Pd6FeSc [P4/mmm, tetragonal] | r²SCAN | ε_2 at 0.5 eV excluding the intraband (Drude) term: 44 | ε_2 at 0.75 eV excluding the intraband (Drude) term: 39 | ε_2 at 1 eV excluding the intraband (Drude) term: 39 | ε_2 at 1.25 eV excluding the intraband (Drude) term: 37 | ε_2 at 1.5 eV excluding the intraband (Drude) term: 33 | ε_2 at 2 eV excluding the intraband (Drude) term: 21
RuTaB [Pmma, orthorhombic], (311) face, slab: large | BEEF-vdW, on RPBE's structures | H adsorption energy (BEEF-vdW): -0.82 eV | N adsorption energy (BEEF-vdW): -1.78 eV | E_ads(H) − E_ads(N) (BEEF-vdW): 0.967 eV
InB3N4 [Cm, monoclinic] | LDA (remark: doubtful: it includes the strain energy of another functional's geometry) | enthalpy of formation: -1.1 eV/atom
VZnAsO6 [P-31c, trigonal] | r²SCAN | energy above hull (E_hull): 81 meV/atom | cohesive energy of the solid: 4.69 eV/atom | mass density: 5.27 g cm⁻³
La3RbTe4 [P63/mmc, hexagonal] | r2SCAN+rVV10 | compression modulus: 39 GPa
Ga3AsTeSe2 [Cm, monoclinic], temperature: 600 K | r2SCAN+rVV10 | third- to second-order force ratio F_3/F_2 in percent at classical thermal displacements: 24 | 100 × τ_4ph⁻¹/τ_total⁻¹ for heat-carrying modes: 27 | tunnelling contribution as a percentage of thermal conductivity: 3
Al3GaLa3 [P-1, triclinic], Ba_La (14-fold site), substitution level 1/12 | r2SCAN+SOC (remark: doubtful: the cells may differ in a second way, such as a distortion that only some of them made, so their differences needn't come from the stated change) | substitution energy: 0.8 eV
CoRh2Pt3 [P21/m] | r²SCAN | local magnetic moment on Co: 2.31 μ_B
cadmium fluoride (CdF2) [P3m1, trigonal] | HSE06+D3(BJ) | calculated band gap: 4.9 eV [measured: CdF2 (Fm-3m): band gap = 8.0 eV (approximate value)]
strontium zirconate (SrZrO3) [C2/m, monoclinic] | r²SCAN | V_zz at the Sr nucleus: 10.6 ×10²¹ V/m² | η_Q(Sr): 0.33 | Sr quadrupolar coupling magnitude: 78.5 MHz | maximum strontium nuclear quadrupole resonance (NQR) frequency: 13.0 MHz | V_zz at the Zr nucleus: -5.65 ×10²¹ V/m² | η_Q(Zr): 0.86 [measured: SrZrO3 (Pnma): field gradient asymmetry = 0.62 (for Sr, by nuclear magnetic resonance), quadrupole coupling = 31.2 MHz (for Sr, for ⁸⁷Sr, by nuclear magnetic resonance)]
PtRh5Cr2 [I4/mmm, tetragonal] | LDA | density of states N(E) averaged over approximately E_F ± 0.2 eV: 0.952 states/eV per atom | spin polarization around the Fermi energy: 43.86 % | largest local magnetic moment (spin contribution): 1.641 μ_B
AlICl6 [P21, monoclinic], Mg_Al, chemical potentials set by the host's decomposition products | r2SCAN+rVV10 with HSE06 band edges | formation energy with the Fermi level at midgap: 0.69 eV
GaF2 [C2/c, monoclinic], electron carriers | HSE06 with spin–orbit coupling | S (300 K, doping 1e+18 cm⁻³): -419 uV/K | S (300 K, doping 1e+19 cm⁻³): -227 uV/K | S (300 K, doping 1e+20 cm⁻³): -76 uV/K
GaRu2Y3 [P4/mmm, tetragonal] | r²SCAN | Ga 4p electron count per atom (filled states): 2.2 | gallium 4p band centre (filled states only, Fermi level at zero): -1.86 eV
AlNaSi [P4/nmm, tetragonal], -2% isotropic strain within the (001) plane | PBEsol+D3(BJ) | density of states N(E) averaged over approximately E_F ± 0.2 eV: 0.182 states/eV per atom | energy relative to the unstrained structure: 6.608 meV/atom | half-trace of the in-plane stress tensor (compression negative): -2.580 GPa
TeSeO4 [Pmmn, orthorhombic] | r2SCAN+rVV10 | mass density: 4.84 g cm⁻³ [measured: TeSeO4 (Cc): density = 4.927 g/cm³ (X-ray diffraction)]